At the r2SCAN+rVV10 level, Al2 Li1 N1 O2 (Pmc2<sub>1</sub>) shows a volume of 10.1 Å³ per atom.
According to WC, Ru2 Y2 Zn1 (Immm) has a volume of 19.4 Å³ per atom.
At the DFT (r2SCAN) level, Bi2 Cl1 Er1 O4 (P4/mmm) shows a volume of 16.5 Å³ per atom. In experiments on it, the volume is 16.37 Å³/atom (diffraction).
At the DFT (r2SCAN) level, C2 N2 (Pbca) shows a volume of 17.6 Å³ per atom.
At the DFT-PBEsol level, ordered HgSe<sub>0.4</sub>Te<sub>0.6</sub> (I-4m2) shows a volume of 32.2 Å³ per atom.
According to WC, As1 B2 Sb1 (P-4m2) has a volume of 16.1 Å³ per atom.
At the BLYP+D3 level, Ca1 H2 (Fm-3m) (biaxial ε<sub>∥</sub> = +1%, (001) plane) shows a volume of 13.4 Å³ per atom. In the lab, unstrained Ca1 H2 (Pnma) shows a volume of 12.23 Å³/atom (293 K, diffraction).
At the DFT (LDA) level, H1 I1 Se1 Ti1 (Cm) shows a volume of 17.6 Å³ per atom.
At the BEEF-vdW level, B2 Mn1 (P6/mmm) (remark: not the ground state) shows a volume of 7.6 Å³ per atom. Experimentally, B2 Mn1 (P6/mmm) has a volume of 7.93 Å³/atom (diffraction).
At the DFT (r2SCAN) level, a random alloy of NiAlSc (Sc content 50%) (Pm-3m) shows a volume of 13.6 Å³ per atom.
At the RPBE level, ferrosilite (FeSiO<sub>3</sub>) (Pbca) shows a volume of 12.7 Å³ per atom. Experiment gives FeSiO3 (Pbca) a volume of 10.94 Å³/atom (diffraction).
At the DFT (r2SCAN) level, ordered ThGe<sub>0.125</sub>Si<sub>0.875</sub> (Cm) shows a volume of 24.6 Å³ per atom.
According to HSEsol, CaTiF6 (Fm-3m) has a volume of 17.1 Å³ per atom. In experiments on CaTiF6 (R-3m), the volume is 16.99 Å³/atom (diffraction).
According to DFT (r2SCAN), As3 Fe4 Ge1 (Pm) has a volume of 13.9 Å³ per atom.
At the hybrid DFT (HSE06) level, RbLiS (P4/nmm) shows a volume of 23.6 Å³ per atom. Measurements on it find a volume of 23.67 Å³/atom (diffraction).
At the DFT-PBEsol level, F4 La1 Lu3 Se4 (Imm2) shows a volume of 17.9 Å³ per atom.
According to DFT (r2SCAN), N4 Sc1 W2 (Pmma) (spin-restricted) has a volume of 11.2 Å³ per atom.
According to r2SCAN+rVV10, C11H9BrN2O2 (P-1) has a volume of 10.2 Å³ per atom.
According to hybrid DFT (HSE06), Cu1 Hg7 (Fmmm) has a volume of 23.1 Å³ per atom.
At the DFT (r2SCAN) level, Ba2MgAg4In3 (P-4m2) shows a volume of 26.9 Å³ per atom.
According to hybrid DFT (HSE06), Ba1 Si1 Sr1 (F-43m) has a volume of 40.0 Å³ per atom.
At the r2SCAN+rVV10 level, Sb1 Se3 Sn2 (Immm) shows a volume of 26.6 Å³ per atom.
According to r2SCAN+SOC, Au1 In2 Ni1 (P4/mmm) (at a pressure of 10 GPa) has a volume of 16.2 Å³ per atom.
According to r2SCAN+rVV10, ordered Ba<sub>2.5</sub>Sr<sub>0.5</sub>As<sub>2</sub> (Immm) has a volume of 40.9 Å³ per atom.
According to TPSSh, Cd1 Mg1 S1 Se1 (P3m1) (at a pressure of 2 GPa) has a volume of 25.1 Å³ per atom.
At the DFT (r2SCAN) level, NaCaPt4 (F-43m) shows a volume of 18.1 Å³ per atom.
According to GFN1-xTB (tight binding), Al4 As1 N1 P2 (R3m) has a volume of 19.3 Å³ per atom.
According to DFT (r2SCAN), As2 Mn1 Ni1 (Pmn2<sub>1</sub>) has a volume of 15.5 Å³ per atom.
According to PET-OMat-S (machine-learned potential), Ba2 Ni1 O6 Sb1 (Fm-3m) has a volume of 14.1 Å³ per atom.
At the DFT (r2SCAN) level, Ca2 Cu5 Zn4 (Fmmm) shows a volume of 16.7 Å³ per atom.
According to DFT (r2SCAN), Ba3 Na1 Nb1 O6 (R-3c) has a volume of 16.6 Å³ per atom.
According to MACE-MPA-0 (machine-learned potential), Ge6 Hf1 Ni6 (P6/mmm) has a volume of 13.7 Å³ per atom.